First-principles data

Calculations on rhombohedral Zn2STe (R3m) with PBE+U yield a theoretical E_g of 0.46 eV. In experiments on ZnS0.5Te0.5 (alloy), the band gap is 2.36 eV. Calculations on Ga3AlO6 (R3) (+2% biaxial strain in the (0001) plane, other dimensions held) with LAK yield a theoretical E_g of 3.54 eV. In the lab, Al0.5Ga1.5O3 (alloy, monoclinic beta, C2/m) shows a band gap of 5.15 eV (film, XPS energy loss onset).